DFT results

1. NaAg2 in Fd-3m, +0.5% biaxial strain in the (001) plane: MACE-MPA-0 (machine-learned potential) average volume per atom 22.1 Å^3/atom [lab value: unstrained NaAg2 (Fd-3m): volume 20.72 Å³/atom (diffraction)]
2. alpha′-Ag3In in Pm-3m: DFT (r2SCAN) average volume per atom 18.4 Å^3/atom [lab value: volume 17.79 Å³/atom (diffraction)]
3. rock-salt ScSb in Fm-3m, 4.5 GPa: BLYP average volume per atom 25.2 Å^3/atom [lab value: ScSb (Fm-3m) at ambient pressure: volume 25.05 Å³/atom (diffraction)]
4. Al2 C2 Hf1 W3 in P3m1: PET-OMat-S (machine-learned potential) average volume per atom 14.1 Å^3/atom
5. Mg1 Mo1 N2 in P6_3/mmc: DFT (r2SCAN) average volume per atom 9.7 Å^3/atom [lab value: volume 9.68 Å³/atom (298 K, diffraction)]
6. TcRhSi2 in P21: DFT (r2SCAN) average volume per atom 13.3 Å^3/atom
7. ordered Rb0.75Na0.25TaO3 in Amm2, nonmagnetic calculation: DFT (r2SCAN) average volume per atom 13.0 Å^3/atom
8. ordered Na0.5Li0.5BeN in Aea2: r2SCAN+rVV10 average volume per atom 10.7 Å^3/atom
9. Cl6 Hg1 Pb2 in P-6: r2SCAN+rVV10 average volume per atom 24.5 Å^3/atom
10. Bi3 Pt2 Tl1 in Pm: DFT (r2SCAN) average volume per atom 26.7 Å^3/atom
11. B1 H6 In1 K2 in P-1: r2SCANh average volume per atom 16.8 Å^3/atom
12. WC-type NbN in P-6m2: MACE-MPA-0 (machine-learned potential) average volume per atom 10.9 Å^3/atom [lab value: volume 10.44 Å³/atom (diffraction)]
13. ScSn2NbO6 in Pc: r2SCAN+rVV10 average volume per atom 13.8 Å^3/atom
14. WO3 in Pna21: r2SCAN+D4 average volume per atom 13.2 Å^3/atom [lab value: WO3 (P21/c): volume 13.22 Å³/atom (diffraction)]
15. Co1 Pt1 Ru1 Si6 in I4mm: PET-OMat-S (machine-learned potential) average volume per atom 14.8 Å^3/atom
16. Au2 Bi2 U1 in P6_3/mmc: DFT (r2SCAN) average volume per atom 28.3 Å^3/atom